Laboratory data

compound, source, cell volume V [Å³]
"Pa (tetragonal, I4/mmm, 2 atoms per cell, 298 K)", measured, 50.14
"Al2O3 (α, R-3c, hexagonal axes, 30 atoms per cell)", measured, 254.7
"FeTiO3 (ilmenite, R-3, hexagonal axes, Z = 6)", measured, 313.6
"Na2O (Fm-3m, 12 atoms per cell, 295 K)", measured, 171
"CsCu2H2C3N3O (Pbca, Z = 8, diffraction)", measured, 1610
"Nd2Zr2O7 (pyrochlore, Fd-3m, Z = 8, single crystal, 6 K, neutron diffraction)", measured, 1211
"Sb2O3 (beta, orthorhombic valentinite, Pccn, 20 atoms per cell, 300 K, powder neutron diffraction)", measured, 331.7
"Ce4S3(Si2O7) (tetragonal, I41/amd, 128 atoms per cell, single crystal)", measured, 2068
"CsTi3Si2P6O25 (P-31c, 74 atoms per cell, diffraction)", measured, 1008
"MnF2 (rutile, P42/mnm, 6 atoms per cell, powder, 770 K, X-ray diffraction)", measured, 79.61
"Ca2CuBr2O2 (I4/mmm, Z = 2, diffraction)", measured, 259.2
"GdRh2Si2 (ThCr2Si2-type tetragonal, I4/mmm, 10 atoms per cell, powder X-ray diffraction)", measured, 163.1
"Mo3Os (Pm-3n, Z = 2, diffraction)", measured, 122.7
"LaIr5 (P6/mmm, 6 atoms per cell, diffraction)", measured, 105.8
"KFeF3 (perovskite, Pm-3m, Z = 1)", measured, 69.93
"LaAl2 (C15, Fd-3m, Z = 8)", measured, 539.4